DFT results

perovskite ScSmO3 by r²SCAN+rVV10 -> volume 12.6 Å³/atom [lab value: volume = 12.70 Å³/atom (diffraction)]
PtCu2O4 in C2/m, monoclinic by DFT-r2SCAN -> volume 11.1 Å³/atom